Computed values

- RbNbWO6 in Imma: r²SCAN heat of formation -2.6 eV per atom
- Zn3AuCa in I4mm, #107: PET-OMat-S (machine-learned potential) heat of formation -0.4 eV per atom
- scandium monoselenide in P63/mmc, #194: r²SCAN heat of formation -1.8 eV per atom
- Al3MnTi4 in P4/mmm, #123: r²SCAN heat of formation -0.3 eV per atom
- Ca4N2HCl in R-3m: HSE heat of formation -1.2 eV per atom
- Zn2Pd2Ca in I4/mmm, #139: vdW-DF2 heat of formation -0.7 eV per atom
- TeSe in P1, #1: r2SCAN+rVV10 heat of formation 0.0 eV per atom
- magnesium chromite in Fd-3m, #227: r2SCAN+U heat of formation -2.6 eV per atom [lab value: formation enthalpy = -1784.1 kJ/mol (298 K)]
- Cd3ZnAs4P4 in P1, #1: HSE heat of formation -0.2 eV per atom
- Al5Pt3Sr in Cmcm, #63: r²SCAN heat of formation -1.0 eV per atom
- CdTlAg8Sc10 in I4/mmm, #139: PET-MAD-S 1.6 (machine-learned potential) heat of formation -0.3 eV per atom
- CoMo2B2 in Immm, #71: r²SCAN heat of formation -0.5 eV per atom
- Ag5Cu3 in I4mm: r2SCAN+SOC (remark: doubtful: it includes the strain energy of another functional's geometry) heat of formation 0.1 eV per atom
- lithium nitrate in P6322, #182: r²SCAN heat of formation -1.0 eV per atom [lab value: LiNO3 (R-3c): formation enthalpy = -482.9 kJ/mol (298.15 K, National Bureau of Standards evaluation of thermochemical measurements)]
- V3(PO4)4 in P21/c: r2SCAN+U heat of formation -2.4 eV per atom
- NbMoAl6 in P4/mmm: r²SCAN heat of formation -0.4 eV per atom
- AgPt4Ca2Sb3 in P-4m2, #115: r²SCAN heat of formation -0.7 eV per atom
- defect stannite In2HgTe4: MS2 heat of formation -0.3 eV per atom
- SnCoF6 in R-3, #148: r²SCAN heat of formation -2.6 eV per atom
- Sn4La3 in Cmcm, #63: r²SCAN heat of formation -0.9 eV per atom
- ZnCdSeTe in P3m1, #156: LAK (remark: doubtful: it includes the strain energy of another functional's geometry) heat of formation -0.7 eV per atom
- Ga2Ce4O4S5 in P1, #1: r²SCAN heat of formation -2.5 eV per atom
- Ti2Ni2In in P4/mbm: r²SCAN heat of formation -0.4 eV per atom
- Sr6P3O in Cmc21, #36: r2SCAN+rVV10 heat of formation -1.5 eV per atom